DFT results

Formula	Symmetry	Functional	Remark	Result	measured
potassium bismuth iron oxide KBiFe$_2$O$_5$	Cmc2$_1$	HSE06+D3	-	largest atom-resolved magnetic moment 3.69 Bohr magnetons; net magnetization 0.00 T; E(lowest non-FM order) − E(FM) -278 meV per magnetic atom	-
FeThI5Br	P1	r²SCAN+U+rVV10	-	largest atom-resolved magnetic moment 3.63 Bohr magnetons; net magnetization 0.00 T; E(lowest non-FM order) − E(FM) -1 meV per magnetic atom	-
TlIrF8	P-1	r²SCAN	-	largest atom-resolved magnetic moment 0.86 Bohr magnetons; net magnetization 0.00 T; E(lowest non-FM order) − E(FM) -2 meV per magnetic atom	-
calcium nickel oxide Ca$_4$NiO$_5$	R$\bar{3}$m	r²SCAN	the magnetic order is undecided	largest atom-resolved magnetic moment 1.64 Bohr magnetons; net magnetization 0.18 T; E(lowest non-FM order) − E(FM) 0.0 meV per magnetic atom	-
cobalt manganese selenide CoMnSe$_2$	Pna2$_1$	r²SCAN	-	largest atom-resolved magnetic moment 4.22 Bohr magnetons; net magnetization 0.25 T; E(lowest non-FM order) − E(FM) -177 meV per magnetic atom	-
MnThN3	Pm-3m	r²SCAN	-	largest atom-resolved magnetic moment 2.16 Bohr magnetons; abs((N_↑ − N_↓)/(N_↑ + N_↓)) at E$_F$ 0.0 %	-
cerium platinum silicide CePtSi	I4$_1$md	GGA-PBE	-	largest atom-resolved magnetic moment 0.43 Bohr magnetons; net magnetization 0.09 T; abs((N_↑ − N_↓)/(N_↑ + N_↓)) at E$_F$ 35 %; E(lowest non-FM order) − E(FM) 2 meV per magnetic atom	-
thallium titanium chloride TlTiCl$_3$	C2/m	r²SCAN+U+rVV10	-	largest atom-resolved magnetic moment 1.48 Bohr magnetons; net magnetization 0.00 T; E(lowest non-FM order) − E(FM) -90 meV per magnetic atom	-
LiGeN$_2$	Pna2$_1$	r²SCAN	-	largest atom-resolved magnetic moment 0.54 Bohr magnetons; net magnetization 0.25 T; abs((N_↑ − N_↓)/(N_↑ + N_↓)) at E$_F$ 100 %; E(lowest non-FM order) − E(FM) 11 meV per magnetic atom	-
iron fluoride FeF$_3$	R3	r²SCAN+U	-	largest atom-resolved magnetic moment 4.08 Bohr magnetons	FeF3 (Fd-3m): ordered moment 3.32 μB (for Fe, by neutron scattering)
Cs2NaFe3O6	C2	r²SCAN	-	largest atom-resolved magnetic moment 3.51 Bohr magnetons; net magnetization 0.00 T; E(lowest non-FM order) − E(FM) -460 meV per magnetic atom	-
hafnium fluoride HfF$_3$	Pm$\bar{3}$m	r²SCAN+rVV10	-	largest atom-resolved magnetic moment 0.35 Bohr magnetons; net magnetization 0.15 T; abs((N_↑ − N_↓)/(N_↑ + N_↓)) at E$_F$ 88 %; E(lowest non-FM order) − E(FM) 28.3 meV per magnetic atom	-
Li3RuO4	P2/c	GGA-PBE	-	largest atom-resolved magnetic moment 1.32 Bohr magnetons; net magnetization 0.00 T; E(lowest non-FM order) − E(FM) -80 meV per magnetic atom	-
MnGeTe$_2$	P4/mmm	r²SCAN+rVV10	-	largest atom-resolved magnetic moment 4.40 Bohr magnetons; net magnetization 0.00 T; E(lowest non-FM order) − E(FM) -76 meV per magnetic atom	-
Ca$_3$Ni$_7$Cu$_2$ intermetallic	R$\bar{3}$m	r²SCAN	the magnetic order is undecided	largest atom-resolved magnetic moment 0.35 Bohr magnetons; net magnetization 0.10 T; abs((N_↑ − N_↓)/(N_↑ + N_↓)) at E$_F$ 35 %; E(lowest non-FM order) − E(FM) 4 meV per magnetic atom	-
cesium titanium vanadium chloride Cs$_2$TiVCl$_6$	P$\bar{3}$m1	r²SCAN+U	the magnetic order is undecided	largest atom-resolved magnetic moment 2.47 Bohr magnetons	-
NbVNi2Sn2	P63/mmc	r²SCAN	-	largest atom-resolved magnetic moment 1.95 Bohr magnetons; net magnetization 0.26 T; abs((N_↑ − N_↓)/(N_↑ + N_↓)) at E$_F$ 35 %; E(lowest non-FM order) − E(FM) 72 meV per magnetic atom	-
iron scandium iridium oxide FeScIrO$_6$	P312	r²SCAN+U	the magnetic order is undecided	largest atom-resolved magnetic moment 3.94 Bohr magnetons; net magnetization 0.00 T	-
WRe3O8	P2	r²SCAN	-	largest atom-resolved magnetic moment 0.35 Bohr magnetons; net magnetization 0.07 T; abs((N_↑ − N_↓)/(N_↑ + N_↓)) at E$_F$ 4 %	-
strontium cobalt oxide Sr$_7$Co$_2$O$_{10}$	Immm	r²SCAN	-	largest atom-resolved magnetic moment 2.56 Bohr magnetons; net magnetization 0.00 T; E(lowest non-FM order) − E(FM) -134 meV per magnetic atom	-
LaCo$_2$SbN	Cmcm	r²SCAN	-	largest atom-resolved magnetic moment 1.20 Bohr magnetons; net magnetization 0.00 T; abs((N_↑ − N_↓)/(N_↑ + N_↓)) at E$_F$ 0.0 %; E(lowest non-FM order) − E(FM) -14 meV per magnetic atom	-
CoBe$_3$ intermetallic	Pmmn	r²SCAN	-	largest atom-resolved magnetic moment 0.82 Bohr magnetons; net magnetization 0.28 T; abs((N_↑ − N_↓)/(N_↑ + N_↓)) at E$_F$ 4 %; E(lowest non-FM order) − E(FM) 14 meV per magnetic atom	-
Mn2TiAl	Fm-3m	r²SCAN	-	largest atom-resolved magnetic moment 2.39 Bohr magnetons; net magnetization 0.71 T; abs((N_↑ − N_↓)/(N_↑ + N_↓)) at E$_F$ 18 %	-
potassium nickel selenide KNi$_4$Se$_3$	P4/mmm	r²SCAN	-	largest atom-resolved magnetic moment 0.07 Bohr magnetons; net magnetization 0.03 T; abs((N_↑ − N_↓)/(N_↑ + N_↓)) at E$_F$ 2 %	-
LuMnFe$_2$ intermetallic	R3m	r²SCAN	-	largest atom-resolved magnetic moment 3.36 Bohr magnetons; net magnetization 0.25 T; abs((N_↑ − N_↓)/(N_↑ + N_↓)) at E$_F$ 3 %; E(lowest non-FM order) − E(FM) -41 meV per magnetic atom	-
iron technetium oxide FeTcO$_3$	Cc	r²SCAN+U+rVV10	-	largest atom-resolved magnetic moment 3.39 Bohr magnetons; net magnetization 0.00 T	-
lithium tungsten technetium oxide Li$_2$WTcO$_6$	R3	r²SCAN	-	largest atom-resolved magnetic moment 1.55 Bohr magnetons; net magnetization 0.00 T; E(lowest non-FM order) − E(FM) -67 meV per magnetic atom	-
gadolinium yttrium phosphide Gd$_2$Y$_3$P$_4$	R$\bar{3}$m	r²SCAN	-	largest atom-resolved magnetic moment 7.13 Bohr magnetons; net magnetization 0.00 T; abs((N_↑ − N_↓)/(N_↑ + N_↓)) at E$_F$ 0.0 %; E(lowest non-FM order) − E(FM) -23 meV per magnetic atom	-
uranium tungsten boride UW$_3$B$_6$	P$\bar{6}$m2	r²SCAN	the magnetic order is undecided	largest atom-resolved magnetic moment 1.04 Bohr magnetons; net magnetization 0.15 T; abs((N_↑ − N_↓)/(N_↑ + N_↓)) at E$_F$ 3 %; E(lowest non-FM order) − E(FM) 2.4 meV per magnetic atom	-
nickel manganese titanium oxide NiMn$_2$TiO$_6$	R3	r²SCAN+U	-	largest atom-resolved magnetic moment 4.05 Bohr magnetons; net magnetization 0.68 T; E(lowest non-FM order) − E(FM) -17 meV per magnetic atom	-
UAu2Bi6	P-3m1	r²SCAN	-	largest atom-resolved magnetic moment 2.50 Bohr magnetons; net magnetization 0.00 T; abs((N_↑ − N_↓)/(N_↑ + N_↓)) at E$_F$ 0.0 %; E(lowest non-FM order) − E(FM) -24 meV per magnetic atom	-
Hf5CrTe2	I4/mcm	r²SCAN+rVV10	-	largest atom-resolved magnetic moment 1.67 Bohr magnetons; net magnetization 0.00 T; abs((N_↑ − N_↓)/(N_↑ + N_↓)) at E$_F$ 0.0 %; E(lowest non-FM order) − E(FM) -8.9 meV per magnetic atom	-